compound & space group & experiment & method & remark & heat of formation [eV atom⁻¹] \\
\hline
Mo3Co2Ni & P-6m2, #187 & - & PET-OMat-S (machine-learned potential) & - & 0.18 \\
C2H9N4O4Bi & Cc & - & optB88-vdW & doubtful: it includes the strain energy of another functional's geometry & -0.70 \\
Mg2VNi3Bi3 & Cc, #9 & - & r2SCAN & - & -0.15 \\
Ir2CuZn5 & I4/mmm, #139 & - & LDA & - & -0.20 \\
Hf4CoZn3 & P4/mmm, #123 & - & r2SCAN & - & -0.26 \\
barium digermanide & P-3m1, #164 & - & r2SCAN & - & -0.61 \\
ThOs2P2 & Pnma, #62 & - & r2SCAN & - & -0.90 \\
dimolybdenum pentoxide & Cmmm, #65 & - & r2SCAN & - & -2.07 \\
germanous oxide & Pmma, #51 & GeO (phase not stated): formation enthalpy = -261.9 kJ/mol, or -1.357 eV/atom (298 K) & r2SCAN+D3(BJ) & - & -1.06 \\
TiZn6Rh & Fm-3m, #225 & - & r2SCAN & - & -0.20 \\
Hf2ZnIn & P4/mmm, #123 & - & PBEsol & - & -0.20 \\
Mg3Co7B2 & R-3m, #166 & - & r2SCAN & - & -0.07 \\
CaLa4Y3Te8 & R-3m & - & r2SCAN+rVV10 & - & -1.73 \\
NbAg3Po4 & P-43m, #215 & - & r2SCAN+rVV10 & - & -0.04 \\
Y2PtTe2 & R-3m & - & r2SCAN & - & -1.21 \\
Ti2AsTe6 & C2/m, #12 & - & r2SCAN+rVV10 & - & -0.51 \\
CaAgAuGa2 & Imm2 & - & r2SCAN & - & -0.45 \\
diiridium trisulfide & Pbcn, #60 & formation enthalpy = -234 kJ/mol & BEEF-vdW, with its ensemble's spread & - & -0.33 \\
Rb2AsH & Cmcm, #63 & - & r2SCAN+rVV10 & - & -0.46 \\
Zr3HfCN3 & Amm2, #38 & - & rMS-RPBEl & doubtful: it includes the strain energy of another functional's geometry & -1.50 \\
RbGdCdS3 & Cmcm & - & r2SCAN+rVV10 & - & -1.65 \\
C18H17ClN2O2 & P-1, #2 & - & r2SCAN+rVV10 & - & -0.08 \\
Sr2Li3Al4Si & P-4m2, #115 & - & mBEEF & doubtful: it includes the strain energy of another functional's geometry & -0.17 \\
V2AlC MAX phase & P63/mmc & formation enthalpy = -188 kJ/mol (at 298 K, from a reaction's equilibrium temperature) & r2SCAN & - & -0.59 \\
C2H7NS & Cc & - & r2SCAN+rVV10 & - & -0.22 \\
ZnPbTi4N2 & P-6m2, #187 & - & r2SCAN & doubtful: it includes the strain energy of another functional's geometry & -1.07 \\
HfTi2Sn & Cmcm & - & r2SCAN & - & -0.34 \\
Ba3FeUS6 & R-3c, #167 & - & r2SCAN+rVV10 & - & -2.00 \\
RhIn2 & P4/mmm, #123 & - & r2SCAN & - & -0.42 \\
Sc2AlInO6 & P21/c & - & PBEsol & - & -2.91 \\
TaW2 & Fd-3m & - & PBEsol & - & 0.08 \\
Pd9Cu2Sn & P4/mmm, #123 & - & r2SCAN & - & -0.19 \\